Calculated properties

In experiments on Pd (Fm-3m), the shear modulus is 44 GPa (ultrasonic pulse-echo overlap), the Young's modulus is 117 GPa (fcc), the C11 is 226 GPa (fcc, single crystal, 298 K), the C12 is 171 GPa (fcc, single crystal) and the C44 is 72 GPa (cubic, single crystal, 298 K, adiabatic).
Q: What does DFT-PBEsol give for Pd (palladium)?
A: The DOS within ~0.4 eV of E$_F$ is 1.766 states/eV per atom, the Voigt–Reuss–Hill shear modulus is 51.66 GPa, the E$_{Hill}$ is 143.0 GPa, the single-crystal elastic constant C11 is 243.7 GPa, the single-crystal elastic constant C12 is 186.7 GPa and the single-crystal elastic constant C44 is 76.86 GPa.

Task: estimate the DFT-PBEsol result for SrInN in P4/nmm.
Answer: mean atomic volume 20.3 Å³/atom

Task: estimate the DFT-PBEsol result for PtCoO2 in R-3m (+4.5% biaxial strain in the (0001) plane).
Answer: strain along the (0001) plane normal -2.213 %

Q: What does PET-OMat-S+D3(BJ) (machine-learned potential) give for GeSSe in P3m1?
A: The lowest Γ-point phonon frequency excluding acoustic modes (imaginary reported as negative) is 136.9 1/cm.

Task: estimate the scattering in proportion to the density of states in r2SCAN with spin-orbit coupling result for PdCl2 in C2/c (temperature: 600, doping: 21).
Answer: S (n-type, 10²¹ cm⁻³, 600 K, 1/τ ∝ DOS) -62 μV K⁻¹ and Seebeck coefficient at 600 K and a hole concentration of 10²¹ cm⁻³ with a scattering rate proportional to the density of states 118 μV K⁻¹

Task: estimate the DFT (r2SCAN) result for MoTcCH in P3m1.
Answer: mass per unit volume 9.16 g/cm³, E$_{hull}$ (compound itself excluded from the hull) 312 meV atom⁻¹, cohesive energy of the solid 5.29 eV per atom and Fermi-level density of states 0.50 per eV per atom

When InP (P63mc) is measured, the band gap is 1.42 eV (nanostructure, 300 K, photoluminescence).
Q: What does rSCAN give for wurtzite indium phosphide in P6$_3$mc?
A: The calculated E$_g$ (direct) is 1.092 eV.

Q: What does the study of a defect (r2SCAN+rVV10, against HSE06's band edges, with one trapped carrier's self-interaction removed) give for the point defect H$_{i}$ in Ba$_5$W$_2$O$_{11}$ in Immm?
A: The ΔH$_f$ of the defect at E$_F$ = E$_{VBM}$ + E$_g$/2 in its most favorable growth limit is 0.21 eV.

When CdTe (F-43m) is measured, the volume is 34.01 Å³/atom (diffraction).
Q: What does DFT-PBE give for NaCl-type cadmium telluride?
A: The mean atomic volume is 29.1 Å³/atom.

Q: What does r2SCAN+rVV10 give for Ni(NH$_3$)$_2$Br$_2$ in C2/m?
A: The mass per unit volume is 3.28 g/cm³, the E$_{hull}$ (compound itself excluded from the hull) is -21 meV atom⁻¹ and the cohesive energy of the solid is 3.42 eV per atom.

In the lab, TiO2 (I41/amd) shows a volume of 11.17 Å³/atom (diffraction).
Task: estimate the DFT-PBE result for anatase titanium dioxide.
Answer: mean atomic volume 11.7 Å³/atom

Task: estimate the hybrid DFT (HSE06) result for LuAlF$_6$ in P2$_1$/c.
Answer: calculated bandgap energy 9.72 eV

Task: estimate the Boltzmann equation in r2SCAN result for LiCu$_2$VS$_4$ in P$\bar{4}$2m (temperature: 300).
Answer: average κ$_L$ at 300 K (BTE, r2SCAN) 8.24 W/(m·K), κ$_{lat}$ along the lowest-conductivity axis (T = 300 K, r²SCAN) 4.06 W/(m·K), lattice thermal conductivity anisotropy κ$_{max}$/κ$_{min}$ at 300 K (r2SCAN) 2.5, mean fractional phonon linewidth ⟨Γ/ω⟩ at T = 300 K from r²SCAN 1.9 % and ratio of coherence conductivity κ$_c$ to total lattice thermal conductivity κ$_L$ at 300 K (BTE with the r2SCAN functional) 1 %

Task: estimate the DFT (r2SCAN) result for the (11-20) surface of CaMo6S8 in R-3.
Answer: vacuum work function 5.28 eV

Task: estimate the r2SCAN+U result for TlFe(SO$_4$)$_2$ in C2/m.
Answer: magnetic moment per atom 0.00 Bohr magnetons per atom

In experiments on Gd2OSe2 (Pnma), the volume is 22.22 Å³/atom (153 K, diffraction).
Task: estimate the r2SCAN+rVV10 result for Gd$_2$OSe$_2$ in Pnma.
Answer: mean atomic volume 22.4 Å³/atom

Q: What does r2SCAN+U give for SrV2F6 in P-31m?
A: The magnetic moment per atom is 0.00 Bohr magnetons per atom.

Q: What does r2SCAN+U give for Cs$_2$Co$_2$O$_5$ in Cmcm?
A: The mass per unit volume is 3.86 g/cm³.

Task: estimate the MACE-MPA-0 (machine-learned potential) result for Al2InN3 in Cmc21 (+3% biaxial strain in the (001) plane).
Answer: lowest Γ-point phonon frequency excluding acoustic modes (imaginary reported as negative) 115.6 1/cm

When Zr3Al (Pm-3m) is measured, the density is 5.971 g/cm³ (X-ray density).
Task: estimate the DFT-PBEsol result for L12 Zr$_3$Al.
Answer: mass per unit volume 6.150 g/cm³, mean NN distance 3.062 Å, average distance between Zr and its 12 nearest neighbours 3.062 Å and average distance between Al and its 12 nearest neighbours 3.062 Å

Task: estimate the DFT (r2SCAN) result for half-Heusler MgPtSb.
Answer: E$_{hull}$ (compound itself excluded from the hull) -101 meV atom⁻¹ and Fermi-level density of states 0.40 per eV per atom

Task: estimate the rev-vdW-DF2 result for a 2D slab of Si$_3$H in P$\bar{3}$m1 (1-layer-thick film).
Answer: cleavage energy 0.22 J m-2

Q: What does DFT (r2SCAN) give for RhO$_2$ (rhodium dioxide) in Pa$\bar{3}$?
A: The magnetic moment per atom is 0.26 Bohr magnetons per atom.

Task: estimate the DFT (r2SCAN) result for BaNbS2 in P2/c.
Answer: mass per unit volume 5.27 g/cm³ and cohesive energy of the solid 5.10 eV per atom

Task: estimate the DFT (r2SCAN) result for Na$_3$Li$_2$IO$_6$ in C2/m.
Answer: mass per unit volume 3.64 g/cm³, E$_{hull}$ (compound itself excluded from the hull) 13 meV atom⁻¹ and cohesive energy of the solid 3.59 eV per atom

Q: What does r2SCAN+rVV10 give for Tl2BaI4 in I4/mmm?
A: The mass per unit volume is 6.12 g/cm³, the E$_{hull}$ (compound itself excluded from the hull) is 78 meV atom⁻¹ and the cohesive energy of the solid is 3.05 eV per atom.

Task: estimate the DFT-PBE result for NaCrTe$_3$ in Cmcm.
Answer: mass per unit volume 4.84 g/cm³, cohesive energy of the solid 2.79 eV per atom and Fermi-level density of states 0.36 per eV per atom

Task: estimate the r2SCAN+U result for CrWO$_4$ in Cmmm.
Answer: magnetic moment per atom 0.67 Bohr magnetons per atom

Q: What does r2SCAN+U give for FeScAs$_2$O$_8$ in P2/m?
A: The E$_{hull}$ (compound itself excluded from the hull) is 102 meV atom⁻¹.

Q: What does PBE+D3(BJ) give for a 2D slab of NbSnSe$_2$Te$_2$ in P2/m (thickness of 2 layers)?
A: The cleavage energy is 0.47 J m-2.

Experimentally, Fe0.6Ni0.4 (alloy, Fm-3m) has a saturation moment per atom of 1.8 μB (experimental value quoted from Swartzendruber et al.).
Q: What does DFT-PBE give for Ni$_2$Fe$_3$ in Immm?
A: The magnetic moment per atom is 1.80 Bohr magnetons per atom.

Task: estimate the mBJ result for the point defect Sb$_{Ge}$ (site 1 of 2) in GeSi$_2$N$_4$ in Pm (1-in-4 replacement).
Answer: net μ$_{spin}$ per cell 1 μ_B and highest spin magnetic moment among all atomic sites 0.207 μ_B